1. lanthanum copper selenide (LaCuSe₂) (P3m1): r²SCAN+rVV10 electron DOS mass m_de 3.0 m_e, effective conduction band density of states (300 K) 1.3e+20 cm⁻³, energy separation between the two lowest conduction bands 1.10 eV, hole effective mass 0.69 m_e, m_dh* 1.3 m_e, effective valence band density of states (300 K) 3.6e+19 cm⁻³
2. HgPoCl (C2/m): r²SCAN+rVV10 electron DOS mass m_de 0.26 m_e, effective conduction band density of states (300 K) 3.4e+18 cm⁻³, energy separation between the two lowest conduction bands 1.20 eV, hole effective mass 0.19 m_e, m_dh* 0.83 m_e, effective valence band density of states (300 K) 1.9e+19 cm⁻³
3. thallium lead thulium chloride (TlPbTmCl₆) (P3̄1c): r²SCAN+rVV10 electron DOS mass m_de 1.4 m_e, effective conduction band density of states (300 K) 4.2e+19 cm⁻³, energy separation between the two lowest conduction bands 0.00 eV, hole effective mass 1.4 m_e, m_dh* 1.4 m_e, effective valence band density of states (300 K) 4.3e+19 cm⁻³
4. silver nickel fluoride (AgNiF₃) (R3̄): r²SCAN+U electron DOS mass m_de 0.34 m_e, effective conduction band density of states (300 K) 4.9e+18 cm⁻³, separation between the lowest conduction band and the next one of the same spin 2.26 eV, spin splitting between the conduction band edges 0.09 eV, hole effective mass 4.2 m_e, m_dh* 6.4 m_e
5. sodium magnesium protactinium telluride (Na₃Mg₂PaTe₆) (C2/m): r²SCAN+rVV10 electron DOS mass m_de 26 m_e, effective conduction band density of states (300 K) 3.3e+21 cm⁻³, energy separation between the two lowest conduction bands 0.12 eV, hole effective mass 0.89 m_e, m_dh* 1.9 m_e, effective valence band density of states (300 K) 6.8e+19 cm⁻³
6. In(SeO₃)F (P1̄): DFT-r2SCAN electron DOS mass m_de 0.84 m_e, effective conduction band density of states (300 K) 1.9e+19 cm⁻³, energy separation between the two lowest conduction bands 1.00 eV, hole effective mass 2.7 m_e, m_dh* 4.3 m_e, effective valence band density of states (300 K) 2.3e+20 cm⁻³
7. silver ruthenium oxide (AgRuO₄) (P1̄): DFT-r2SCAN electron DOS mass m_de 5.7 m_e, effective conduction band density of states (300 K) 3.4e+20 cm⁻³, separation between the lowest conduction band and the next one of the same spin 0.19 eV, hole effective mass 1.5 m_e, m_dh* 4.7 m_e, effective valence band density of states (300 K) 2.5e+20 cm⁻³
8. cesium platinum mercury hydride (Cs₂PtHgH₆) (P3̄m1): DFT-r2SCAN electron DOS mass m_de 2.0 m_e, effective conduction band density of states (300 K) 7.2e+19 cm⁻³, energy separation between the two lowest conduction bands 0.66 eV, hole effective mass 1.1 m_e, m_dh* 3.0 m_e, effective valence band density of states (300 K) 1.3e+20 cm⁻³
9. SrCdCl4 (I41/a): r²SCAN+rVV10 electron DOS mass m_de 0.47 m_e, effective conduction band density of states (300 K) 8e+18 cm⁻³, energy separation between the two lowest conduction bands 1.21 eV, hole effective mass 5.6 m_e, m_dh* 12 m_e, effective valence band density of states (300 K) 1.1e+21 cm⁻³
10. CsYGeS₃ (P2₁/m): r²SCAN+rVV10 electron DOS mass m_de 1.8 m_e, effective conduction band density of states (300 K) 6.1e+19 cm⁻³, energy separation between the two lowest conduction bands 0.84 eV, hole effective mass 0.97 m_e, m_dh* 3.0 m_e, effective valence band density of states (300 K) 1.3e+20 cm⁻³
11. C5H10Cl2CuN4 (P-1): r²SCAN+rVV10 electron DOS mass m_de 11 m_e, effective conduction band density of states (300 K) 9.2e+20 cm⁻³, separation between the lowest conduction band and the next one of the same spin 0.14 eV, spin splitting between the conduction band edges 2.26 eV, hole effective mass 37 m_e, m_dh* 15 m_e
12. 3R-tungsten disulphide: r²SCAN+rVV10 electron DOS mass m_de 2.0 m_e, effective conduction band density of states (300 K) 7e+19 cm⁻³, energy separation between the two lowest conduction bands 0.88 eV, hole effective mass 0.67 m_e, m_dh* 0.66 m_e, effective valence band density of states (300 K) 1.4e+19 cm⁻³ [lab value: WS2 (single layer, P63/mmc): hole mass 0.39 m_e (monolayer, film, 300 K, parabolic fit of ARPES bands)]
13. iron vanadium bromide (Fe₂VBr₈) (C2/m): r²SCAN+U+rVV10 electron DOS mass m_de 10 m_e, effective conduction band density of states (300 K) 8.5e+20 cm⁻³, separation between the lowest conduction band and the next one of the same spin 0.02 eV, hole effective mass 5.6 m_e, m_dh* 5.1 m_e, effective valence band density of states (300 K) 2.9e+20 cm⁻³
14. cesium lithium lanthanum selenide (CsLiLa₂Se₄) (Cmcm): r²SCAN+rVV10 electron DOS mass m_de 0.84 m_e, effective conduction band density of states (300 K) 1.9e+19 cm⁻³, energy separation between the two lowest conduction bands 0.00 eV, hole effective mass 1.5 m_e, m_dh* 2.7 m_e, effective valence band density of states (300 K) 1.1e+20 cm⁻³
15. Pb2YUS6 (R3): r²SCAN+rVV10 electron DOS mass m_de 7.6 m_e, effective conduction band density of states (300 K) 5.2e+20 cm⁻³, separation between the lowest conduction band and the next one of the same spin 0.03 eV, m_dh* 17 m_e, effective valence band density of states (300 K) 1.7e+21 cm⁻³, valence-band separation E_v1 − E_v2 within the VBM spin channel 0.13 eV
16. BeGeAsP (Cc): DFT-r2SCAN electron DOS mass m_de 0.58 m_e, effective conduction band density of states (300 K) 1.1e+19 cm⁻³, energy separation between the two lowest conduction bands 0.00 eV, hole effective mass 0.32 m_e, m_dh* 0.58 m_e, effective valence band density of states (300 K) 1.1e+19 cm⁻³
17. C₁₉H₁₅NO₅ (P1̄): r²SCAN+rVV10 electron DOS mass m_de 18 m_e, effective conduction band density of states (300 K) 2e+21 cm⁻³, energy separation between the two lowest conduction bands 0.06 eV, hole effective mass 20 m_e, m_dh* 10 m_e, effective valence band density of states (300 K) 8.1e+20 cm⁻³